First-principles data

La16Ni8O33 in No. 82 by r2SCAN+U => theoretical VBM–CBM gap 0.00 eV
Ge(IO3)4 in No. 2 by HSE06 hybrid DFT => theoretical VBM–CBM gap 4.30 eV
Zr4SiC3 in No. 194 by HSE06 hybrid DFT => theoretical VBM–CBM gap 0.00 eV
Pb4Sn2VSbO13 in P21 by r2SCANh => theoretical VBM–CBM gap 2.52 eV
Sr3C4Te in No. 12 by DD-RSH-CAM with spin-orbit coupling => theoretical VBM–CBM gap 2.35 eV
Hf3S2Se2Te2 in No. 156, strained +5.4% in shear between [1-100] and [0001] by HSEsol => theoretical VBM–CBM gap 0.00 eV
MgCd3SeTe3 in No. 160, strained +2.4% in shear between [11-20] and [0001] by PBE0 => theoretical VBM–CBM gap 2.30 eV
K2NiF4-type Ba2ZrO4, -1.5% (001) biaxial strain by RS-DDH+SOC => theoretical VBM–CBM gap 5.41 eV
Tl3HCl4 in No. 31 by HSE06 hybrid DFT => theoretical VBM–CBM gap 3.93 eV
Ti2Pd2Pt in No. 63 by r2SCAN+rVV10 => theoretical VBM–CBM gap 0.00 eV
ZrTe2(010) slab in No. 12, 11.6 Å thick layer by GGA-PBEsol => theoretical VBM–CBM gap 0.00 eV
Ta3MoGa2C2 in No. 156 by PBEsol+DMFT => theoretical VBM–CBM gap 0.00 eV
MgNiAu2O6 in No. 15 by HSE06 hybrid DFT => theoretical VBM–CBM gap 0.00 eV
BaGa2O(BO3)2 in R32 by HSE06 hybrid DFT => theoretical VBM–CBM gap 5.72 eV
Ba2Sr2Cd4Si3Ge in I4mm by r2SCAN+SOC => theoretical VBM–CBM gap 0.00 eV
NaSc(SeO3)2 in No. 62, at the r²SCAN equilibrium geometry by r2SCAN with its own U and V => theoretical VBM–CBM gap 4.50 eV [expt.: optical gap 5.5 eV (298 K, UV-vis diffuse reflectance)]
FrAuO2 in Cmcm by HSE06 hybrid DFT => theoretical VBM–CBM gap 3.29 eV
MoNSeO7 in P-1 by r2SCAN+rVV10 => theoretical VBM–CBM gap 1.82 eV
CuCl2·2H2O in Pmna by HSE06 hybrid DFT => theoretical VBM–CBM gap 3.66 eV
Mg2AlSi in No. 11 by HSE06 hybrid DFT => theoretical VBM–CBM gap 0.00 eV
AuBi2As in R-3m by HSE06 hybrid DFT => theoretical VBM–CBM gap 0.00 eV
HfZrMoTiO8 in No. 16, under uniaxial strain of -0.8% in the [010] direction by sX-LDA => theoretical VBM–CBM gap 2.13 eV
Bi2Po3 in No. 166 by HSE06 hybrid DFT => theoretical VBM–CBM gap 0.00 eV
TlFeO3 in No. 62 by HSE06 hybrid DFT => theoretical VBM–CBM gap 1.50 eV